{"compound": "TiO(C2O4)", "space_group": "Immm, #71", "method": "r2SCAN+rVV10", "volume [Å³/atom]": 12.5}
{"compound": "Pb3Ti2O7", "space_group": "Cmc21, #36", "method": "r2SCAN+rVV10", "magnetic moment [μB per atom]": 0.00}
{"compound": "Cu2Be3S4", "space_group": "C2, #5", "method": "r2SCAN", "volume [Å³/atom]": 14.7}
{"compound": "DyPt2Ga2", "space_group": "P4/nmm, #129", "method": "r2SCAN, quasi-harmonic to first order", "r²SCAN orientation-averaged coefficient of linear thermal expansion at 300 K [ppm/°C]": 10.6, "mean αL (r²SCAN, 300–1000 K) [ppm/°C]": 11.0, "average Grüneisen parameter at 300 K (r2SCAN)": 2.05, "(∂P/∂T)_V at 300 K (r2SCAN) [MPa/K]": 4.53}
{"compound": "B2 rhodium aluminide", "space_group": "Pm-3m, #221", "method": "PBE", "lattice parameter a [Å]": 3.009, "calculated density [g/cm³]": 7.914, "⟨dNN⟩ [Å]": 2.606, "minimum nearest-neighbour distance [Å]": 2.606, "lab value": "a = 2.99 Å (CsCl type), density = 8.1 g/cm³ (X-ray)"}
{"compound": "Ti4NbAlTe2", "space_group": "C2/m", "method": "r2SCAN", "calculated density [g/cm³]": 6.63, "cohesive energy Ec [eV atom⁻¹]": 4.67, "DOS at the Fermi level [per eV per atom]": 0.89}
{"compound": "Ta3Os3SiB2", "space_group": "P-62m, #189", "method": "r2SCAN", "calculated density [g/cm³]": 16.35, "cohesive energy Ec [eV atom⁻¹]": 7.81, "DOS at the Fermi level [per eV per atom]": 0.416}
{"compound": "w-BN", "space_group": "P63mc", "system": "+2% biaxial strain in the (10-10) plane", "method": "r2SCAN", "calculated lowest direct bandgap [eV]": 8.603, "lab value": "BN (hexagonal (layered), P63/mmc): smallest direct gap = 6.42 eV (film, 300 K, photocurrent excitation spectroscopy)"}
{"compound": "CsNiPdF5", "space_group": "Imma, #74", "method": "r2SCAN+U", "max. AM spin splitting [eV]": 0.18, "mean altermagnetic spin-splitting energy ⟨ΔE⟩ [eV]": 0.016, "energy gain of the most stable altermagnetic configuration over the lowest non-altermagnetic one [meV per magnetic atom]": 1.0}
{"compound": "LuHfN2", "space_group": "R-3m, #166", "method": "r2SCAN", "lowest principal plasma energy [eV]": 6.64, "solar absorptance αs (flat surface) [%]": 25, "−ε′/ε″ (633 nm)": 5.11, "spectral reflectance at 633 nm [%]": 87, "ΔR between polarizations at 633 nm [points]": 4, "ωp,mid/ωp,max (principal values)": 0.97}
{"compound": "Li2GeO3 (lithium metagermanate)", "space_group": "Cmc21, #36", "system": "(100) facet, film thickness 9.6 Å", "method": "HSE06@PBE", "calculated bandgap [eV]": 5.57, "lab value": "bulk Li2GeO3 (Cmc21): optical gap = 6.0 eV"}
{"compound": "hexagonal diamond elemental silicon", "method": "PET-OMAD-S (machine-learned potential)", "bulk modulus K [GPa]": 85, "lab value": "Si (diamond, Fd-3m): bulk modulus = 99 GPa"}